Ag2Al2Te3S (space group No. 5), Sr substitutional on Ag (Sr(Ag)); HSE; transition level ε(+/-) measured from the VBM 1.99 eV; transition level ε(+/-) measured down from the CBM 0.16 eV
Ce3In5 (space group No. 63); r²SCAN; mean Ce Bader volume 24.6 Å³; mean In Bader volume 30.7 Å³
Ni2PtSb (space group No. 123); r²SCAN; CIE 1976 lightness 82; redness (a*) 0.00; colour coordinate b* 8; CIELAB chroma C* 8
TbNiAl (space group P-62m); r²SCAN; plasma frequency along the a axis 2.9 eV; plasma energy along the c axis 4.8 eV
Ba3As14 (space group No. 14), Ge substitutional on As (Ge(As)), 4e (0.29, 0.5, 0.19), under optimal growth conditions for forming this defect; r2SCAN+rVV10 with HSE06 band edges (remark: further charges may be stable); formation energy in the +1 charge state with the Fermi level at the valence band maximum 0.58 eV; formation energy in the -1 charge state with the Fermi level at the valence band maximum 1.39 eV
Y2PdSn (space group No. 11); r²SCAN; electronic DOS at the Fermi energy 0.24 per eV per atom
Zn2SnO4 (space group No. 91), Sn self-interstitial (Sn(i)), optimal growth conditions for forming the defect; r2SCAN with HSE06 band edges; formation energy in the +4 charge state with the Fermi level at the valence band maximum -7.08 eV; formation energy in the +1 charge state with the Fermi level at the valence band maximum 1.94 eV; formation energy in the 0 charge state with the Fermi level at the valence band maximum 5.17 eV
EuCd(OH)2Cl2 (space group No. 156); r²SCAN; calculated VBM–CBM gap 0.0 eV
GeSi5 (space group No. 9), P substitutional on Si (P(Si)) (site 3 of 5), 1 of 60 replaced; HSE; energy of substitution 0.4 eV
CsPbCo2Br8 (space group R-3); r2SCAN+U+rVV10; occupied Co 3d band centre relative to EF -3.41 eV; number of electrons in occupied 4p states per Br atom 5.5; occupied Br 4p band centre relative to EF -1.75 eV
Ca2Mg6In3 (space group No. 189); r²SCAN; electronic DOS at the Fermi energy 0.51 per eV per atom
amorphous 51.8ZrO2·20.5Ta2O5·27.7HfO2; r2SCAN+rVV10 (remark: a learned potential made the glass); mean Z*_Hf 5.10 e; mean Z*_O -2.53 e; mean Z*_Ta 5.94 e; mean Z*_Zr 5.30 e
trirutile ZnSb2O6, valence-band holes; HSE06+SOC; maximum PF/τ at 300 K 41 ×10¹⁰ W/(m K² s); maximum PF/τ at 600 K 63 ×10¹⁰ W/(m K² s); maximum PF/τ at 900 K 68 ×10¹⁰ W/(m K² s)
AgCu5 (space group No. 123), -1.5% strain applied along the [110] axis; DFT-LDA; DOS within ~0.2 eV of EF 0.282 states/eV per atom
RuN2 (space group Pnnm), at 300 K; r²SCAN; median mean free path of heat-carrying phonons 71 nm; thermal-conductivity-weighted median phonon group velocity 4.1 km s⁻¹; median relaxation time τ of the heat carriers 16 ps
RbPbScBr6 (space group No. 163); r2SCAN+rVV10 shifted to the HSE06 gap; absorption threshold for vertical transitions at α = 1 μm⁻¹ 4.29 eV; calculated absorption edge offset above Eg 0.00 eV; absorption threshold for vertical transitions at α = 10 μm⁻¹ 4.29 eV; α_direct at λ = 589 nm 0.00 per μm; ideal solar cell efficiency for a 0.5 μm thick absorber with direct absorption only 0.0 %
FeAl (space group No. 123); r²SCAN; average volume per atom 13 Å³ per atom [experimental value: FeAl (Pm-3m): volume 12.32 Å³/atom (diffraction)]
BPN3H9 (space group No. 14); r2SCAN+rVV10; electron DOS mass mde 0.61 m_0; Nc at 300 K 1.2e+19 cm⁻³; energy difference between the first and second conduction bands 0.20 eV; hole effective mass mh* 3.3 m_0; hole density-of-states effective mass 4.8 m_0; NV (300 K) 2.7e+20 cm⁻³
Mo6AlPt (space group Pm-3), 1 + 1 superlattice; GGA-PBEsol; DOS within ~0.4 eV of EF 0.719 states/eV per atom
Ca5Se4S (space group Immm); r2SCAN+rVV10; F_vib including zero-point energy at 50 K 30 meV/atom; F_vib including zero-point energy at 100 K 27 meV/atom; F_vib including zero-point energy at 200 K 9 meV/atom; F_vib including zero-point energy at 298 K -20 meV/atom; F_vib including zero-point energy at 600 K -153 meV/atom; F_vib including zero-point energy at 1000 K -388 meV/atom
Hf(CO3)2 (space group No. 14); r²SCAN; ΔE vs. competing phases 10 meV/atom
ZrSn2Se6 (space group No. 164); SG4; CBM effective mass 0.42 m_0
K2Au2NpSe4 (space group No. 12); r2SCAN+rVV10; average volume per atom 26 Å³ per atom
CsMnTiOF5 (space group No. 74); r2SCAN+U; formation enthalpy -3.3 eV per atom
TiAg2 (space group No. 191); r²SCAN; unscreened free-carrier plasma energy ħω_p 4.75 eV; lowest bare plasma energy over all polarisations 4.19 eV; lowest bulk plasmon energy 10.12 eV; −Re(ε)/Im(ε) at a wavelength of 633 nm 0.64; absorptance averaged over the solar spectrum in the opaque limit 39 %; visible light transmittance of a 10 nm film 29 %
Na4Sn2Si3O12 (space group R-3c); r²SCAN; constant-volume specific heat capacity at 298 K 0.623 J/(g K)
CaMg4Ge3 (space group No. 123); r²SCAN; interband imaginary permittivity ε″ at 3 eV 25; interband imaginary permittivity ε″ at 5 eV 7.8
TaNiRuZn (space group No. 216); r²SCAN; volume-specific absorption cross-section σ_abs/V of a small sphere in H₂O (400–700 nm) 10 μm²/μm³; volume-specific absorption cross-section σ_abs/V of a small sphere in H₂O (700–1350 nm) 4.8 μm²/μm³
Cs5CuO2Te (space group P4/mmm); PET-OMat-S (machine-learned potential); minimum optical phonon frequency ω_min at the Γ point (imaginary modes negative) 30.66 cm-1
TmAl3(BO3)4 (space group R32); r²SCAN; shear modulus μ 94.7 GPa; modulus of elasticity 247 GPa; negative ratio of transverse to axial strain 0.30; density ρ 4.53 g/cc; bulk modulus (K) 200 GPa; universal elastic anisotropy (AU) 0.82
Hg3CrO2F6 (space group No. 12); r2SCAN+U+rVV10 shifted to the HSE06 gap; calculated absorption edge offset above Eg 0.04 eV; absorption threshold for vertical transitions at α = 10 μm⁻¹ 3.71 eV; α_direct at λ = 589 nm 0.00 per μm; ideal solar cell efficiency for a 0.5 μm thick absorber with direct absorption only 10.5 %
ScAu4Zn6 (space group No. 187); r²SCAN; width of the hyperbolic region 0.00 eV; avg. Im ε_inter for λ from 800 to 2500 nm 59